{"formula": "Sn2Ta2O7", "sg": "Cc", "xc": "r2SCAN meta-GGA", "energy of formation [eV per atom]": -2.4}
{"formula": "Zn(OH)2", "sg": "P212121", "xc": "DFT (PBE)", "energy of formation [eV per atom]": -1.2, "observed": "formation enthalpy -641.9 kJ/mol (single crystal, 298 K)"}
{"formula": "Mg2MnCrTe4", "sg": "I-42m", "xc": "DFT (PBE)", "energy of formation [eV per atom]": -0.4}
{"formula": "TaMoSe4", "sg": "Pm", "xc": "r²SCAN+rVV10", "energy of formation [eV per atom]": -0.9}
{"formula": "LiTiF4", "sg": "I41md", "xc": "r²SCAN+rVV10", "energy of formation [eV per atom]": -3.5}
{"formula": "RbCdCl3", "sg": "P4/mbm", "xc": "r2SCAN meta-GGA", "energy of formation [eV per atom]": -1.8, "observed": "RbCdCl3 (Pnma): formation enthalpy -856.3 kJ/mol (by solution calorimetry)"}
{"formula": "K2WMoO6", "sg": "C2/m", "xc": "r²SCAN+U", "energy of formation [eV per atom]": -2.2}
{"formula": "LiBaP", "sg": "P63/mmc", "xc": "r²SCAN+rVV10", "energy of formation [eV per atom]": -1.1}
{"formula": "CoAs", "sg": "P63/mmc", "xc": "MACE-MPA-0 (machine-learned potential)", "energy of formation [eV per atom]": -0.3, "observed": "CoAs (CoP type, Pnma): formation enthalpy -13.6 kcal/mol (298 K)"}
{"formula": "EuYAl2O6", "sg": "Pmc21", "xc": "r2SCAN meta-GGA", "energy of formation [eV per atom]": -3.5}
{"formula": "Al3Ag", "sg": "P4/mmm", "xc": "PET-OMAD-S (machine-learned potential)", "energy of formation [eV per atom]": 0.0}
{"formula": "GaAl2P2As", "sg": "I-4m2", "xc": "r2SCAN meta-GGA", "remark": "doubtful: it includes the strain energy of another functional's geometry", "energy of formation [eV per atom]": -0.6}
{"formula": "CaSb2Se2S2", "sg": "R-3m", "xc": "r²SCAN+rVV10", "energy of formation [eV per atom]": -0.9}
{"formula": "BaCrSe2", "sg": "Pmmn", "xc": "r2SCAN meta-GGA", "energy of formation [eV per atom]": -1.5}
{"formula": "InCu2Sb", "sg": "P-6m2", "xc": "DFT (PBE)", "energy of formation [eV per atom]": 0.0}
{"formula": "LiMnRe3O12", "sg": "P1", "xc": "r²SCAN+U", "energy of formation [eV per atom]": -2.0}
{"formula": "WTaNb2C4", "sg": "P4/mmm", "xc": "r2SCAN meta-GGA", "energy of formation [eV per atom]": -0.5}
{"formula": "MnP-type VS", "case": "no spin", "xc": "r²SCAN+rVV10", "energy of formation [eV per atom]": -1.1, "observed": "VS (phase not stated): formation enthalpy -45 kcal/mol (298 K)"}
{"formula": "Mn2Pt3", "sg": "I4/mmm", "xc": "DFT (PBE)", "energy of formation [eV per atom]": -0.4}
{"formula": "Cs3PO4", "sg": "P21/m", "xc": "r2SCAN meta-GGA", "energy of formation [eV per atom]": -2.3, "observed": "Cs3PO4 (Pnma): formation enthalpy -1909 kJ/mol (298 K)"}
{"formula": "RbAlF4", "sg": "P-4", "xc": "DFT (PBE)", "energy of formation [eV per atom]": -3.3}
{"formula": "Mn2PdF6", "sg": "P42/mnm", "xc": "r²SCAN+U", "energy of formation [eV per atom]": -2.4}
{"formula": "ZrWN", "sg": "P3m1", "xc": "r2SCAN meta-GGA", "energy of formation [eV per atom]": -0.7}
{"formula": "AgTeO3", "sg": "P21/m", "xc": "r²SCAN+rVV10", "energy of formation [eV per atom]": -0.9}
{"formula": "AcTc4Sn2", "sg": "Cmmm", "xc": "r2SCAN meta-GGA", "energy of formation [eV per atom]": -0.2}
{"formula": "Bi3SbTe6", "sg": "Pm", "xc": "PBEsol+D3(BJ)", "remark": "doubtful: it includes the strain energy of another functional's geometry", "energy of formation [eV per atom]": -0.1}
{"formula": "H3B7O9", "sg": "C2", "xc": "DFT (PBE)", "energy of formation [eV per atom]": -1.9}
{"formula": "Mn", "sg": "Cmcm", "xc": "r2SCAN meta-GGA", "energy of formation [eV per atom]": 0.0, "observed": "Mn (β, P4332): formation enthalpy 2 kJ/mol (298 K)"}
{"formula": "Na2Ag2F9", "sg": "C2", "xc": "r2SCAN meta-GGA", "energy of formation [eV per atom]": -1.7}
{"formula": "SrCd2P2", "sg": "P-3m1", "xc": "PET-OMat-S (machine-learned potential)", "energy of formation [eV per atom]": -0.6}
{"formula": "Y2Rh3Ga", "sg": "R-3m", "xc": "r²SCAN+rVV10", "energy of formation [eV per atom]": -0.9}
{"formula": "ordered Hf0.25Ti0.75N", "sg": "Pm-3m", "xc": "DFT (PBEsol)", "energy of formation [eV per atom]": -1.9}